Compound & Symmetry & System & Theory & Remark & Result & lab value \\
\hline
cubic Al$_2$S$_4$Zn & No. 227 & fluorine-on-sulfur substitution & hybrid DFT (HSE06) & further charges may be stable & charge-state transition level (-/+) referenced to the VBM 3.24 eV; charge-state transition level (-/+) under the CBM 0.19 eV & - \\
tetragonal CuRu$_2$Sc$_3$ & No. 123 & - & DFT (r2SCAN) & - & D(E$_F$) 0.53 per eV per atom & - \\
marcasite-type RuSb2 & Pnnm & - & DFT (r2SCAN) & - & computed bandgap energy 0.2 eV & band gap 0.29 eV (marcasite, single crystal, electrical resistivity) \\
CoPdSb6 & C2/m & - & r2SCAN+rVV10 & - & total magnetic moment per atom 0.0 Bohr magnetons per atom & - \\